First-principles data

Tl3OAt (P63/mmc), (10-10) surface, 12.4 Å film by r2SCAN+D4 => calculated band gap 1.87 eV
tetragonal WSi2 (001)/cubic PtP2 (110) by r2SCAN+rVV10 => smallest cross-interface atomic separation 2.26 Å, interfacial dipole shift -0.45 eV
TaNbRh2Sn2 (Pm) by r²SCAN => elastic constant C44 77.5 GPa, elastic constant C55 77.4 GPa, elastic constant C66 67.7 GPa, elastic constant C15 0.0 GPa, elastic constant C25 0.0 GPa, elastic constant C35 0.0 GPa
α-MoSi2 (I4/mmm) by r²SCAN => density ρ 6.30 g/cm3, energy above the convex hull of competing phases -149 meV atom⁻¹, energy of cohesion 5.46 eV atom⁻¹, DOS at E_F 0.07 per eV per atom [expt.: density 6.24 g/cm³ (C11, tetragonal, X-ray)]
BaCo2V2O8 (barium cobalt vanadate) (I41/acd) by r2SCAN+U => vib. free energy (50 K) 68 meV atom⁻¹, vib. free energy (100 K) 66 meV atom⁻¹, vib. free energy (200 K) 56 meV atom⁻¹, vib. free energy (298 K) 39 meV atom⁻¹, vib. free energy (600 K) -50 meV atom⁻¹, vib. free energy (1000 K) -222 meV atom⁻¹
cubic scandium(III) nitride by vdW-DF-cx => cell volume per atom 11.2 A^3/atom [expt.: volume 10.94 Å³/atom (diffraction)]
TiZr4 (I4/m) by HSEsol => lowest optical-branch frequency at the BZ center (negative for an imaginary mode) 83.36 cm^-1
eulytite (bismuth orthosilicate) by HSE => heat of formation -2.04 eV atom⁻¹
C6H8BaN6O8 (P-1) by HSE => calculated band gap 6.03 eV
Zr5CoZn4 (P4/mmm) by r²SCAN => CIELAB lightness 78, color coordinate a* 0.00, b* (CIELAB color) 3, C*_ab 3
MgCd3S4 (P-43m), vacant S site by DD-RSH-CAM => (2+/0) defect level above the top of the valence band 1.96 eV, (2+/0) defect level below the bottom of the conduction band 1.42 eV
V5B2S2 (Cmce) by GGA-PBEsol => density ρ 5.77 g/cm3, energy above the convex hull of competing phases 95 meV atom⁻¹, DOS at E_F 0.60 per eV per atom